Formula, Symmetry, Case, experiment, Method, Result
Zn2WMoN4, P-6m2, -, -, DFT-HSE06, calculated min. direct gap 2.311 eV
InGa4AlN6, P3, -0.5% strain applied along the [0001] axis, -, DFT-HSE06, calculated min. direct gap 3.047 eV; median ħω of optical transitions 8.938 eV
K2Na2SnO4, C2/m, -, -, LDA (VWN), calculated min. direct gap 1.199 eV
Li3BiO4, I-43m, lattice fixed to that of Li3NbO4, -, evGW0@r²SCAN, calculated min. direct gap 4.178 eV
Ba3SSe2, P-3m1, lattice fixed to that of Pb3SSe2, -, GW (G₀W₀@HSE06), calculated min. direct gap 3.067 eV
Zn6SnSSe6, R3m, -, -, DFT-HSE06, calculated min. direct gap 1.767 eV
ordered Zr0.5Ti0.5S3, Pm, shear strain of +3.6% between the [010] and [001] directions, -, optB86b-vdW, calculated min. direct gap 0.622 eV
Cs2Cu2HfSe4, C222, -, -, DFT-HSE06, calculated min. direct gap 3.109 eV
BeAgVO4, I-4, -, -, DFT-HSE06, calculated min. direct gap 3.945 eV
RbAsTe2, R3m, -, -, TPSS, calculated min. direct gap 1.054 eV
Ca2PN3, Cmc21, -, -, GW (G₀W₀@r²SCAN), calculated min. direct gap 4.156 eV
ordered BBr1.5I1.5, Pm, 4 GPa, -, DFT-r2SCAN, calculated min. direct gap 3.039 eV
KAlS2, P-4m2, -, -, r²SCANh, calculated min. direct gap 3.254 eV
MgHg2Zn2Se5, I-4m2, "(100) surface, 8.3 Å film", -, HISS, calculated min. direct gap 2.296 eV
NaSbS2 (sodium antimony disulfide), C2/m, -, "NaSbS2 (alloy, Fm-3m): smallest direct gap = 2.0 eV (film, optical absorption)", HSE06@PBE, calculated min. direct gap 0.764 eV
Cd2HgTe3, Cc, "(010) surface, 13.8 Å film", -, optB88-vdW, calculated min. direct gap 0.837 eV